Simulation summary

- Cu (Fm-3m): PBEsol directionally averaged linear coefficient of thermal expansion (CTE) at 300 K 14.24 10⁻⁶/K, Grüneisen constant γ at 300 K 2.039, heat capacity at 300 K under constant pressure 24.25 J/(mol K), standard entropy at 298.15 K 31.29 J/(mol K) [measured: linear thermal expansion coefficient = 16.6 10⁻⁶/K (fcc, 293 K), Grüneisen parameter = 1.96 (fcc, 298 K, from expansion, compressibility and heat capacity), heat capacity = 24.1 J/(mol K), standard entropy = 33 J/(mol K) (298 K)]
- rocksalt LiBr (Fm-3m): PET-OMAD-S (machine-learned potential) directionally averaged linear coefficient of thermal expansion (CTE) at 300 K 38.47 10⁻⁶/K, Grüneisen constant γ at 300 K 1.738, heat capacity at 300 K under constant pressure 49.96 J/(mol K), standard entropy at 298.15 K 72.46 J/(mol K) [measured: linear thermal expansion coefficient = 49 10⁻⁶/K (rock-salt), Grüneisen parameter = 1.94 (NaCl structure, from thermal data), heat capacity = 48.9 J/(mol K) (300 K), standard entropy = 74.1 J/(mol K) (cubic, 298 K)]
- hexagonal NbB2: PBEsol directionally averaged linear coefficient of thermal expansion (CTE) at 300 K 5.585 10⁻⁶/K, Grüneisen constant γ at 300 K 1.698, heat capacity at 300 K under constant pressure 49.44 J/(mol K), standard entropy at 298.15 K 39.09 J/(mol K) [measured: linear thermal expansion coefficient = 8 10⁻⁶/K (300 to 1300 K), heat capacity = 48 J/(mol K) (hexagonal), standard entropy = 37.7 J/(mol K) (298 K)]
- GaAlP2 (P-4m2): PBEsol directionally averaged linear coefficient of thermal expansion (CTE) at 300 K 3.857 10⁻⁶/K, Grüneisen constant γ at 300 K 0.573, heat capacity at 300 K under constant pressure 85.04 J/(mol K), standard entropy at 298.15 K 95.12 J/(mol K)
- niningerite (MgS), at 15 GPa: PBE directionally averaged linear coefficient of thermal expansion (CTE) at 300 K 7.863 10⁻⁶/K, Grüneisen constant γ at 300 K 1.337, heat capacity at 300 K under constant pressure 43.18 J/(mol K), standard entropy at 298.15 K 42.24 J/(mol K) [measured: MgS (Fm-3m) at ambient pressure: heat capacity = 45.6 J/(mol K) (298.15 K, evaluated compilation), standard entropy = 50.33 J/(mol K) (298.15 K); MgS (cubic, Fm-3m) at ambient pressure: linear thermal expansion coefficient = 14.6 10⁻⁶/K]
- Rh6TiTa (Fm-3m): PET-OMAD-S (machine-learned potential) directionally averaged linear coefficient of thermal expansion (CTE) at 300 K 8.369 10⁻⁶/K, Grüneisen constant γ at 300 K 2.289, heat capacity at 300 K under constant pressure 191.20 J/(mol K), standard entropy at 298.15 K 248.96 J/(mol K)
- face-centered cubic Ag: LDA directionally averaged linear coefficient of thermal expansion (CTE) at 300 K 15.00 10⁻⁶/K, Grüneisen constant γ at 300 K 2.478, heat capacity at 300 K under constant pressure 25.16 J/(mol K), standard entropy at 298.15 K 40.12 J/(mol K) [measured: linear thermal expansion coefficient = 19.7 10⁻⁶/K, Grüneisen parameter = 2.4 (300 K, nominal value), heat capacity = 25.9 J/(mol K) (293 K, approximate), standard entropy = 42.55 J/(mol K) (native silver, 298 K)]
- rock-salt PbSe (Fm-3m): PBE directionally averaged linear coefficient of thermal expansion (CTE) at 300 K 23.56 10⁻⁶/K, Grüneisen constant γ at 300 K 2.436, heat capacity at 300 K under constant pressure 51.78 J/(mol K), standard entropy at 298.15 K 104.58 J/(mol K) [measured: linear thermal expansion coefficient = 19 10⁻⁶/K (rock-salt, 300 K), Grüneisen parameter = 1.65 (NaCl type), heat capacity = 50.3 J/(mol K) (NaCl type, 300 K), standard entropy = 102.5 J/(mol K) (clausthalite, 298.15 K)]
- InBP2 (P-4m2): PET-OMAD-S (machine-learned potential) directionally averaged linear coefficient of thermal expansion (CTE) at 300 K 3.608 10⁻⁶/K, Grüneisen constant γ at 300 K 0.565, heat capacity at 300 K under constant pressure 80.12 J/(mol K), standard entropy at 298.15 K 88.00 J/(mol K)
- NbAs2 (C2/m): PET-OMAD-S (machine-learned potential) directionally averaged linear coefficient of thermal expansion (CTE) at 300 K 8.141 10⁻⁶/K, Grüneisen constant γ at 300 K 1.368, heat capacity at 300 K under constant pressure 70.59 J/(mol K), standard entropy at 298.15 K 90.75 J/(mol K)
- B1 CaTe: PET-OMAD-S (machine-learned potential) directionally averaged linear coefficient of thermal expansion (CTE) at 300 K 13.78 10⁻⁶/K, Grüneisen constant γ at 300 K 1.314, heat capacity at 300 K under constant pressure 49.00 J/(mol K), standard entropy at 298.15 K 80.82 J/(mol K) [measured: standard entropy = 80.8 J/(mol K) (298 K)]
- fcc Ca (Fm-3m): PET-OMAD-S (machine-learned potential) directionally averaged linear coefficient of thermal expansion (CTE) at 300 K 21.02 10⁻⁶/K, Grüneisen constant γ at 300 K 1.120, heat capacity at 300 K under constant pressure 24.82 J/(mol K), standard entropy at 298.15 K 41.71 J/(mol K) [measured: linear thermal expansion coefficient = 22 10⁻⁶/K (fcc, 298 K), Grüneisen parameter = 1.1 (298 K, approximate), heat capacity = 25.9 J/(mol K) (α, fcc), standard entropy = 41.6 J/(mol K) (298.15 K)]